First-principles data

In the lab, Cu (Fm-3m) shows a longitudinal speed of sound of 4.76 km/s (polycrystal, 295 K), a transverse speed of sound of 2320 m/s, or 2.32 km/s (A1 (fcc)) and a Debye temperature of 315 K (3-layer polytype, calorimetric, Debye curve matched to heat capacity at half of 3R). PET-OMAD-S (machine-learned potential) predicts that Cu (copper) has a polycrystalline P-wave velocity of 4.869 km s⁻¹, a polycrystalline shear wave velocity of 2.354 km s⁻¹ and a Θ_D (elastic) of 350.8 K.
r2SCAN predicts that LaOsSn (space group C2/m) has an atomic volume of 24.6 Å³ per atom.
r2SCAN predicts that CaCu3Mn3RuO12 (space group R-3) has a theoretical density of 6.01 g/cc, a decomposition energy ΔE_d (compound minus competing phases) of 16 meV per atom, a cohesive energy of 4.86 eV atom⁻¹ and a density of states at the Fermi level of 0.28 per eV per atom.
optB88-vdW predicts that the ordered Ga0.6Al0.4P (11-20) surface (space group R3m, No. 160) (5.8 Å thick) has a calculated band gap of 0.59 eV.